{"compound": "rock-salt sodium fluoride", "system": "ε_biax = -0.5% in the (001) plane", "method": "GW (G0W0@PBE)", "calculated smallest direct gap [eV]": 10.62, "expt.": "unstrained NaF (Fm-3m): band gap 11.5 eV (approximate value)"}
{"compound": "GaBAsSb", "space_group": "R3m, No. 160", "system": "ε_biax = +2.4% in the (0001) plane", "method": "PBEsol", "calculated smallest direct gap [eV]": 0.525}
{"compound": "In2AlP3", "space_group": "P3m1", "method": "PBE0", "calculated smallest direct gap [eV]": 2.698}
{"compound": "MoSeTe", "system": "nanosheet, biaxially strained in plane by +2.4%", "method": "r2SCAN", "calculated smallest direct gap [eV]": 1.058}
{"compound": "Ge3Si3N8", "space_group": "P-6, No. 174", "system": "ε_biax = -1% in the (0001) plane", "method": "PBEsol", "calculated smallest direct gap [eV]": 3.349}
{"compound": "OsAl2", "space_group": "I4/mmm", "system": "+0.5% biaxial strain in the (110) plane", "method": "GW (G0W0@PBEsol)", "calculated smallest direct gap [eV]": 1.861}
{"compound": "cubic BaF2", "space_group": "Fm-3m", "system": "+1.2% uniaxial strain along [001]", "method": "GLLB-SC", "calculated smallest direct gap [eV]": 12.72, "expt.": "unstrained BaF2 (Fm-3m): smallest direct gap 11.0 eV (far-UV reflectance)"}
{"compound": "LuCsS2", "space_group": "R-3m, No. 166", "method": "HSE06@PBE", "calculated smallest direct gap [eV]": 3.753}